{"formula": "MgNiRh₄Ga₂", "sg": "P4/mmm, #123", "xc": "r²SCAN", "number of 3d electrons per nickel atom in filled states": 8.6, "barycentre of the filled part of the Ni 3d band referenced to the Fermi energy [eV]": -2.48, "number of 4d electrons per rhodium atom in filled states": 8.5, "barycentre of the filled part of the Rh 4d band referenced to the Fermi energy [eV]": -2.60, "number of 4s electrons per gallium atom in filled states": 1.2, "barycentre of the filled part of the Ga 4s band referenced to the Fermi energy [eV]": -7.31}
{"formula": "2H-WS2", "sg": "P63/mmc", "xc": "r²SCAN+rVV10", "shear modulus G [GPa]": 43.1, "elastic modulus (E) [GPa]": 105, "Poisson ratio": 0.21, "theoretical density [g cm⁻³]": 7.58, "inverse volume compressibility [GPa]": 41.0, "universal anisotropy factor AU": 6.3, "experiment": "density 7.7325 g/cm³ (tungstenite, X-ray), bulk modulus 61 GPa; WS2 (P63/mmc): Young's modulus 302.4 GPa (monolayer)"}
{"formula": "r-BN", "sg": "R3m, #160", "case": "+3% shear, axes [11̄00] and [112̄0]", "xc": "r²SCAN+rVV10", "calculated smallest direct gap [eV]": 5.321, "experiment": "BN (hexagonal (layered), P63/mmc): smallest direct gap 6.42 eV (film, 300 K, photocurrent excitation spectroscopy)"}
{"formula": "KCaPu₂Br₈", "sg": "P2/m, #10", "xc": "r²SCAN+U", "Ca 3d partial density of states at the Fermi level per eV per Ca atom": 0.011, "Pu 6d partial density of states at the Fermi level per eV per Pu atom": 0.013, "Pu 5f partial density of states at the Fermi level per eV per Pu atom": 2.65, "Br 4p partial density of states at the Fermi level per eV per Br atom": 0.023}